DFT results

crystal & space group & case & experiment & functional & remark & result \\
\hline
CsLaCoCl$_{6}$ & C2 & - & - & HSE06 & - & maximum absolute local magnetic moment on Co (atomic-sphere integration) 2.70 μ_B \\
MgSiAsP & I2$_{1}$2$_{1}$2$_{1}$ & $\mathrm{Si_{Mg}}$ center & - & r2SCAN with HSE06 band edges & - & spectral width of the emission at T = 300 K (h⁺ capture, initial q = +1) 0.37 eV \\
AgGa$_{2}$Ge & P4/mmm & - & - & HSE06 & doubtful: it includes the strain energy of another functional's geometry & ΔH$_{f}$ 0.19 eV per atom \\
ordered Ga$_{0.375}$Al$_{0.625}$P$_{0.875}$As$_{0.125}$ & R3m & -0.75% biaxial strain in the (0001) plane & - & r2SCAN & - & directionally averaged hole effective mass (harmonic mean) 0.386 m0; strain energy per atom 1.542 meV atom⁻¹; direction-averaged in-plane stress σ$_{ip}$ (positive for tension) -1.558 GPa \\
Gd$_{3}$CI$_{3}$ & P2$_{1}$/m & - & - & r2SCAN+rVV10 & - & bulk modulus B$_{0}$ 36 GPa \\
GaAlTe$_{3}$ & Cmc2$_{1}$ & - & - & HSE06+D3(BJ) & - & average volume per atom 27.4 Å³/atom \\
BYNO & I4/m & free carriers (electrons) & - & HSE06+SOC & - & S at carrier concentration 1e+18 cm⁻³ and T = 300 K -658 μV/K; S at carrier concentration 1e+19 cm⁻³ and T = 300 K -460 μV/K; S at carrier concentration 1e+20 cm⁻³ and T = 300 K -264 μV/K; S at carrier concentration 1e+21 cm⁻³ and T = 300 K -90 μV/K \\
Ag$_{7}$CrF$_{12}$ & R$\bar{3}$ & - & - & r2SCAN+U & - & principal EFG component V$_{zz}$ at the Cr site -0.46 ×10²¹ V/m²; (V$_{xx}$ − V$_{yy}$)/V$_{zz}$ at the Cr site 0.00; absolute value of eQV_zz/h at the chromium nucleus 1.66 MHz; position of the highest-frequency peak in the chromium NQR spectrum 0.832 MHz \\
largely disordered IrLu on amorphous HfO2 with 2 O/nm² between them & - & - & - & r2SCAN with HSE06 band edges & a learned potential made the glass; doubtful & p-type SBH 4.467 eV \\
AgCuCdGeSe4 & I-4 & Cu vacancy, in the growth that favours it most & - & r2SCAN+rVV10 with HSE06 band edges & - & defect formation energy E^f for a mid-gap Fermi level 0.26 eV \\
CaRhIn2 & Cmcm & - & - & r2SCAN & - & principal EFG component V$_{zz}$ at the In site 8.33 ×10²¹ V/m²; (V$_{xx}$ − V$_{yy}$)/V$_{zz}$ at the In site 0.33; absolute value of eQV_zz/h at the indium nucleus 155 MHz; position of the highest-frequency peak in the indium NQR spectrum 25.7 MHz \\
C$_{10}$H$_{10}$Br$_{2}$HgN$_{6}$O$_{2}$ & P$\bar{1}$ & - & - & r2SCAN+rVV10 & - & N–H nearest-neighbor distance 1.01 Å; C–H nearest-neighbor distance 1.08 Å; C–O nearest-neighbor distance 1.24 Å; C–N nearest-neighbor distance 1.33 Å; Hg–Br nearest-neighbor distance 2.56 Å \\
SrMgSbF & P4/nmm & $\mathrm{F_{Sb}}$ center, in the growth that favours it most & - & r2SCAN with HSE06 band edges & - & defect formation energy E^f for a mid-gap Fermi level 1.68 eV \\
YAu2Al & R-3m & - & - & r2SCAN & - & R at λ = 450 nm 34 %; R at λ = 550 nm 61 %; R at λ = 633 nm 69 %; R at λ = 650 nm 70 % \\
I41md NbP(001) on Im-3m Nb(100) & - & - & - & r2SCAN+rVV10 & - & d$_{min}$ (film–substrate) 2.70 Å \\
NbMoSi$_{2}$C$_{4}$ & P3m1 & P3m1 order with 10% unlike pairs & - & mBEEF & doubtful: the average over energy may be far from the value at the Fermi level itself, and can even change the other way & mean density of states in a window of roughly ±0.4 eV centred on E$_{F}$ 0.375 states/eV per atom \\
MgIn$_{4}$S$_{7}$ & P$\bar{3}$m1 & - & - & r2SCAN+rVV10 & - & number of electrons in occupied 5s states per In atom 0.9; occupied In 5s band centre relative to the VBM -5.71 eV; number of electrons in occupied 5p states per In atom 1.5; number of electrons in occupied 3p states per S atom 4.7; occupied S 3p band centre relative to the VBM -2.05 eV \\
BaIr$_{2}$B$_{2}$(103) surface & I4/mmm & Ir termination above B & - & r2SCAN & - & work function Φ 3.32 eV \\
Sb$_{2}$AsSe$_{2}$ & C2/m & - & - & r2SCAN+SOC & The undoped crystal's own electrons and holes change the coefficient by 10 μV/K or more up to 10¹⁹ per cm³ at 300 K, up to 10¹⁹ at 600 K and up to 10²⁰ at 900 K, and the second set's often at heavier doping and lower temperature too. Those values, of which some even have their sign reversed, hang on the gap, and on giving electrons and holes the same relaxation time. r2SCAN usually makes a gap too narrow. HSE06 gives these bands a gap of 0.29 eV & intrinsic σ/τ at 300 K 0.19 ×10¹⁸ per Ω m s; intrinsic σ/τ at 600 K 1.3 ×10¹⁸ per Ω m s; intrinsic σ/τ at 900 K 3.5 ×10¹⁸ per Ω m s \\
CuInGeSe4 & I-4 & N on Se's site & - & r2SCAN+rVV10 with HSE06 band edges & - & zero-phonon line (ZPL) for electron capture at q = 0 1.05 eV; Franck–Condon shift for electron capture at charge 0 0.17 eV; average phonon energy for electron capture in charge state 0 39 meV; S (Huang–Rhys, lower bound) for e⁻ capture at q = 0 4.5; classical nonradiative multiphonon (NMP) barrier for electron capture in charge state 0 1.10 eV; E$_{em}$ (radiative e⁻ capture, initial charge 0) 0.87 eV \\
K2PbPuTe4 & P2/m & - & - & r2SCAN+rVV10 & - & mean atoms-in-molecules (AIM) basin volume for K 22.8 Å³; mean atoms-in-molecules (AIM) basin volume for Pb 27.5 Å³; mean atoms-in-molecules (AIM) basin volume for Pu 22.6 Å³; mean atoms-in-molecules (AIM) basin volume for Te 49.6 Å³ \\
MgSc$_{2}$N(10$\bar{1}$0) surface & P6$_{3}$/mmc & 8.3 Å film & - & r2SCAN & - & mean density of states in a window of roughly ±0.2 eV centred on E$_{F}$ 0.901 states/eV per atom \\
AgFeOSe & P4/nmm & - & - & r2SCAN & - & mean local plus induced spin moment per Fe atom 4.7 μ_B \\
Sr$_{3}$Mn$_{2}$RhO$_{9}$ & P$\bar{3}$m1 & - & - & r2SCAN+U & metallic, and in good metals electrons carry most of the heat & Pugh's ductility index (B/G) 1.50; longitudinal speed of sound 7.10 km/s; speed of sound (transverse waves) 4.22 km/s; average acoustic velocity 4.67 km/s; Debye temperature (Θ$_{D}$) 616 K; κ$_{ph}$,min 1.7 W/m·K \\
hexagonal yttrium orthophosphate & P6$_{2}$22 & at 300 K & YPO4 (I41/amd): thermal conductivity = 12.02 W/(m K) (polycrystal, 98% dense, 293 K, from thermal diffusivity and specific heat) & r2SCAN & - & phonon thermal conductivity (κ$_{ph}$) 3.7 W/m·K; lattice contribution to thermal conductivity in the isotopically pure limit 3.7 W/m·K; lattice thermal conductivity at a grain size of 100 nm 3.0 W/m·K; phonon thermal diffusivity D$_{ph}$ 1.9 mm²/s; C$_{V}$ per unit volume 1.95 MJ/(m³ K); anharmonic phonon linewidth as a percentage of phonon frequency (weighted by heat capacity) 2.0 \\
CsMgBiBr$_{6}$ & P$\bar{3}$1c & - & - & HSE06 & - & average volume per atom 41.0 Å³/atom \\
Hf5Zr5Ga6 & Amm2 & - & - & r2SCAN & - & number of electrons in occupied 4p states per Ga atom 2.5; occupied Ga 4p band centre relative to E$_{F}$ -1.94 eV \\
YNi$_{4}$In$_{3}$O$_{14}$ & R$\bar{3}$m & temperature: 300, mass of: In, mass: 204.4 & - & Boltzmann equation in r2SCAN+U, with In's mass set to 204.4 & - & average lattice thermal conductivity at 300 K (BTE, r2SCAN+U) with the atomic mass of one element changed 4.05 W/m·K; largest principal value of the r2SCAN+U BTE lattice thermal conductivity tensor at 300 K after mass substitution on one element 4.57 W/m·K; lattice thermal conductivity along the least conductive direction at 300 K (BTE, r2SCAN+U, atomic mass of one element modified) 3.79 W/m·K; ratio of highest to lowest directional lattice thermal conductivity at 300 K from the Boltzmann transport equation with r2SCAN+U and a modified atomic mass for one element 1.20; average isotopically pure lattice thermal conductivity at 300 K (BTE, r2SCAN+U, atomic mass of one element modified) 4.07 W/m·K; mean relative phonon linewidth at 300 K (BTE, r2SCAN+U, one element's mass changed) 1.95 % \\
Sr$_{2}$PdIn$_{3}$ & Cm & - & - & r2SCAN & - & R at λ = 450 nm 54 %; R at λ = 550 nm 59 %; R at λ = 633 nm 60 %; R at λ = 650 nm 58 % \\
Sc$_{2}$MgPt$_{4}$In & P4/mmm & - & - & r2SCAN & - & D$_{calc}$ 12.3 g/cc \\
K$_{4}$Ce$_{3}$PaS$_{8}$ & R$\bar{3}$m & - & - & HSE06 & - & calculated band gap E$_{g}$ 0.00 eV \\
arsenopyrite-type FeSbS & - & $\mathrm{Br_{S}}$ center, in the growth that favours it most & - & r2SCAN with HSE06 band edges & - & defect formation energy E^f for a mid-gap Fermi level 1.72 eV \\